DFT results

| Compound | Space group | Case | Functional | Remark | Result | observed |
|---|---|---|---|---|---|---|
| tungsten molybdenum manganese boride WMo$_2$MnB$_4$ | Imm2, orthorhombic | - | r2SCAN meta-GGA | - | K$_0$ 297 GPa | - |
| Cs2 Mg1 O6 Se2 | R-3m, rhombohedral | - | r2SCAN meta-GGA | - | E$_{hull}$ 0.0 meV/atom; cohesive energy of the solid 3.97 eV atom⁻¹; ρ$_{calc}$ 4.67 g/cm^3 | - |
| nickel copper telluride NiCuTe | F-43m, cubic | under biaxial strain of -3% in the (001) plane, other dimensions fixed | HISS+SOC | without LO-TO splitting | highest phonon wavenumber at q = 0 (without LO–TO splitting) 257 cm-1 | - |
| La3YPt8 | R3m | - | r2SCAN meta-GGA | - | formation energy -1.16 eV atom⁻¹ | - |
| Al1 P1 S3 Se1 | P1, triclinic | calculated at 600 K | r2SCAN meta-GGA | - | 3rd-order/2nd-order force ratio in percent for thermal displacements with classical statistics 22; percentage contribution of four-phonon processes to the scattering of heat-carrying phonons 20; percentage contribution of tunneling to thermal conductivity 3 | - |
| niobium titanium carbide Nb$_4$TiC$_3$ | P6$_3$/mmc, hexagonal | at 16 GPa | r2SCAN meta-GGA | - | volume 12.5 Å3/atom | - |
| intermetallic Sc$_3$Co$_2$Sn$_3$ | Cmcm, orthorhombic | - | r2SCAN meta-GGA | - | magnitude of the Co spin magnetic moment with spin-orbit coupling 1.14 μ_B | - |
| zinc aluminum sulfide | Fd-3m, cubic | - | r2SCAN meta-GGA | - | calculated E$_g$^dir 2.94 eV | - |
| C$_9$H$_7$CrO$_3$ | P-1, triclinic | - | r²SCAN+rVV10 | - | volume 10.3 Å3/atom | volume 11.06 Å³/atom (300 K, diffraction) |
| intermetallic Nb$_2$Ru$_3$Cd | P4/mmm, tetragonal | - | r2SCAN meta-GGA | - | calculated band gap E$_g$ 0.00 eV | - |
| calcium manganese iron silicide CaMnFeSi$_2$ | I-4m2, tetragonal | - | r2SCAN meta-GGA | - | shear modulus μ 63.1 GPa; modulus of elasticity 152 GPa; Poisson's ratio (μ) 0.20; ρ$_{calc}$ 4.20 g/cm^3; K 84.6 GPa; universal anisotropy factor A$_U$ 0.25 | - |
| intermetallic Ca$_5$PdAg$_4$ | P4/mmm, tetragonal | (110) surface, film 10.2 angstroms in thickness | DFT (PBEsol) | - | surface formation energy 0.67 J/m2 | - |
| BN | F-43m | Si on N's site | HSE06 hybrid DFT | - | zero-phonon line (ZPL) for electron capture at q = 0 2.97 eV; lattice reorganization energy λ (e⁻ capture, initial q = 0) 0.68 eV; mean phonon energy E$_{ph}$ for capture of an electron by the 0 charge state 136 meV; Huang–Rhys factor S (lower bound, electron capture, q = 0) 5.0; classical ΔE$_b$ for nonradiative electron capture at charge 0 1.94 eV; PL peak position for radiative electron capture by the 0 charge state 2.29 eV | - |
| intermetallic MgZr$_{12}$Al$_3$ | P4/mmm, tetragonal | - | r2SCAN meta-GGA | - | shear modulus μ 54.4 GPa; modulus of elasticity 137 GPa; Poisson's ratio (μ) 0.26; ρ$_{calc}$ 5.84 g/cm^3; K 96.7 GPa; universal anisotropy factor A$_U$ 0.55 | - |
| elemental rhodium | P6$_3$/mmc, hexagonal | ε$_{biax}$ = -2% in the (0001) plane | r2SCAN meta-GGA | - | perpendicular strain ε$_⊥$ along the (0001) normal 1.283 % | - |
| tungstia | Pbcm, orthorhombic | - | r2SCAN meta-GGA | - | electron effective mass 0.41 m₀ | WO3 (P21/c): electron mass 0.9 m_e (298 K, approximate value) |
| intermetallic CaPtBi | Pnma, orthorhombic | - | r2SCAN meta-GGA | - | ε′(633 nm) 6.1; absorptive part ε$_2$ of the complex permittivity for 633 nm light 16 | - |
| zirconium tungstate | C2/m, monoclinic | - | Boltzmann equation in r²SCAN+rVV10 | - | relative coherence contribution to the lattice thermal conductivity at 300 K (BTE, r2SCAN) 10.87 %; highest-to-lowest directional ratio of lattice thermal conductivity κ$_l$ at 300 K obtained by solving the BTE with r2SCAN force constants 2.25; κ$_{lat}$ along the lowest-conductivity axis (T = 300 K, BTE, r²SCAN) 1.92 W m-1 K-1; mean relative phonon linewidth at 300 K (BTE, r2SCAN) 3.66 %; average lattice thermal conductivity at 300 K (r2SCAN+rVV10) 3.49 W m-1 K-1 | ZrW2O8 (P213): thermal conductivity 0.8 W/(m K) (298 K) |
| barium strontium gallium silicide Ba$_2$SrGa$_2$Si$_2$ | Immm, orthorhombic | - | r2SCAN meta-GGA | - | interband imaginary permittivity ε″ at 3 eV 14; interband imaginary permittivity ε″ at 5 eV 6.9 | - |
| calcium manganese tungsten oxide Ca$_3$Mn$_2$W$_2$O$_{12}$ | P1, triclinic | - | r²SCAN+U | - | NN W–O separation 1.84 Å; NN Mn–O separation 1.89 Å; NN Ca–O separation 2.33 Å | - |
| F2 H1 K1 | R-3m, rhombohedral | - | DFT (PBEsol) | - | lowest zone-centre optic mode frequency (negative when imaginary) 132.1 cm-1; mean high-frequency relative permittivity 1.717; zero-frequency electronic refractive index (directional average) 1.310; birefringence (n$_e$ − n$_o$) 0.046 | F2 H1 K1 (I4/mcm): refractive index 1.342 (single crystal, at 589 nm, along c) |
| thallium bismuth diselenide | R-3m, rhombohedral | - | r²SCAN+rVV10 and r²SCAN | - | vibrational frequency with the highest IR intensity 65 cm-1; intensity of the strongest IR band 1545 km/mol; combined IR intensity of all vibrational modes 2008 km/mol; highest infrared-active longitudinal optical mode frequency 160 cm-1 | - |
| SrAu2In5 | C2/m | - | r2SCAN meta-GGA | - | volume 24.9 Å3/atom | - |
| cubic antiperovskite Ba$_3$SnN | - | - | r²SCAN+rVV10 | - | Ba-site V$_{zz}$ -24.9 ×10²¹ V/m²; quadrupole asymmetry parameter for barium 0.00; magnitude of e²qQ/h at the Ba site 142 MHz; highest nuclear quadrupole resonance frequency of barium 71.0 MHz; Sn-site V$_{zz}$ 0.00 ×10²¹ V/m²; N-site V$_{zz}$ 0.00 ×10²¹ V/m² | - |